aluminum hafnium yttrium oxide glass (Hf/(Al+Hf+Y) = 0.26, Y/(Al+Hf+Y) = 0.23) by r²SCAN+rVV10 (remark: a learned potential made the glass) => S_vib at T = 300 K 2.08 k_B per atom, ZPVE 76.9 meV/atom
Ga9Co3Er2 (Cmcm, no. 63) by r2SCAN meta-GGA => energy above the convex hull 0.0 meV/atom, N(E_F) 0.35 per eV per atom, bare Sommerfeld coefficient 11.5 mJ/(mol K²), mass density 8.90 g/cm^3
TaCuK2Se4 (Fddd, no. 70) by r²SCAN+rVV10 => constant-volume heat capacity at 50 K 92.0 J/(mol K), constant-volume heat capacity at 100 K 148.0 J/(mol K), constant-volume heat capacity at 200 K 182.4 J/(mol K), constant-volume heat capacity at 298 K 191.2 J/(mol K), constant-volume heat capacity at 600 K 197.6 J/(mol K), constant-volume heat capacity at 1000 K 198.4 J/(mol K)
L12 lanthanum tristannide (Pm-3m, no. 221), spin-orbit: if heavy by Eliashberg theory (on r²SCAN's linear response, with PBEsol's spin-orbit correction) => isotropic Eliashberg T_c 6.0 K, superconducting transition temperature from anisotropic Eliashberg theory in r2SCAN, including any correction for spin-orbit coupling 6.1 K, λ_e-ph 1.09, Allen-Dynes logarithmic average frequency ω_ln (r2SCAN, any SOC correction included) 7.6 meV, Sommerfeld constant from r2SCAN with any spin-orbit coupling correction included 12.38 mJ/(mol K²), clean-limit London penetration depth (r2SCAN, with any spin-orbit correction) 42 nm; vs observed: superconducting temperature 6.4 K (roughly), electron–phonon coupling constant 0.8 (by McMillan's formula, experimental value quoted from Toxen et al.), Sommerfeld coefficient 11 mJ/(mol K²) (AuCu3 type)
GaZn2CuSc4 (R-3m, no. 166) by r2SCAN meta-GGA => energy above the convex hull 11 meV/atom, crystal binding energy relative to isolated atoms 3.67 eV atom⁻¹, N(E_F) 0.66 per eV per atom, bare Sommerfeld coefficient 12.40 mJ/(mol K²), mass density 5.08 g/cm^3
Ti4CN3 (Pm-3m, no. 221) by r2SCAN meta-GGA => constant-pressure heat capacity at 300 K 149.6 J/(mol K), mass-specific heat capacity at 300 K 0.609 kJ/(kg K), electronic heat capacity 2.4 J/(mol K)
Ti4CrS4 (I4/m), on the lattice of V4CrS4 by PBEsol+DMFT => coefficient of the T-linear term in the electronic heat capacity 10.152 mJ/(mol K²)
Mn2(SO4)3 (manganese(III) sulfate) (R-3, no. 148) by r²SCAN+U => constant-volume heat capacity at 50 K 44 J/(mol K), constant-volume heat capacity at 100 K 114 J/(mol K), constant-volume heat capacity at 200 K 209 J/(mol K), constant-volume heat capacity at 298 K 270 J/(mol K), constant-volume heat capacity at 600 K 362 J/(mol K), constant-volume heat capacity at 1000 K 398 J/(mol K)
V2SnHf2S10 (P-3m1, no. 164), on the lattice of Hf2SnV2Se10 by PBEsol+DMFT => coefficient of the T-linear term in the electronic heat capacity 117.15 mJ/(mol K²)
V2Sr3O6 (P-1, no. 2) by r²SCAN+U => vibrational contribution to the entropy at 50 K 14 J/(mol K), vibrational contribution to the entropy at 100 K 59 J/(mol K), vibrational contribution to the entropy at 200 K 160 J/(mol K), vibrational contribution to the entropy at 298 K 242 J/(mol K), vibrational contribution to the entropy at 600 K 415 J/(mol K), vibrational contribution to the entropy at 1000 K 550 J/(mol K)
Mo (molybdenum) (Im-3m, no. 229), -0.8% biaxial strain in the (111) plane by PBEsol+DMFT => coefficient of the T-linear term in the electronic heat capacity 1.514 mJ/(mol K²); vs observed: unstrained Mo (Im-3m): Sommerfeld coefficient 1.83 mJ/(mol K²) (natural isotopic composition)
Cd3Mg5Ag2I18 (P1, no. 1) by self-consistent phonons (a learned potential corrected by r²SCAN+rVV10, on DFT's structure as the potential relaxed it when warm) => S_vib (300 K, SCPH, r2SCAN-corrected MLIP) 1336 J/(mol K), vibrational free energy at 300 K from SCPH with an r2SCAN-corrected potential -69.0 meV/atom, anharmonicity measure σ at 300 K from SCPH with an r2SCAN+rVV10-corrected potential 0.35
MgSnN2 (I-42d) by r2SCAN meta-GGA => frequency of the lowest Γ-point optical mode (negative values denote imaginary frequencies) 168.8 cm⁻¹, directionally averaged linear coefficient of thermal expansion (CTE) at 300 K 4.171 10⁻⁶/K, Grüneisen parameter at 300 K 0.781, heat capacity C_p at 300 K 73.00 J/(mol K), entropy (298.15 K) 68.60 J/(mol K)
In2PdZr (Cmcm, no. 63), (0 0 1) face, 6.9 Å film by PBEsol+DMFT => coefficient of the T-linear term in the electronic heat capacity 8.916 mJ/(mol K²)
thortveitite (Sc2Si2O7) (C2/m) by r2SCAN meta-GGA => vibrational contribution to the entropy at 50 K 6 J/(mol K), vibrational contribution to the entropy at 100 K 30 J/(mol K), vibrational contribution to the entropy at 200 K 96 J/(mol K), vibrational contribution to the entropy at 298 K 160 J/(mol K), vibrational contribution to the entropy at 600 K 309 J/(mol K), vibrational contribution to the entropy at 1000 K 438 J/(mol K)
V3BaO8 (P21/m, no. 11) by r²SCAN+U => constant-volume heat capacity at 50 K 47 J/(mol K), constant-volume heat capacity at 100 K 107 J/(mol K), constant-volume heat capacity at 200 K 182 J/(mol K), constant-volume heat capacity at 298 K 222 J/(mol K), constant-volume heat capacity at 600 K 271 J/(mol K), constant-volume heat capacity at 1000 K 288 J/(mol K)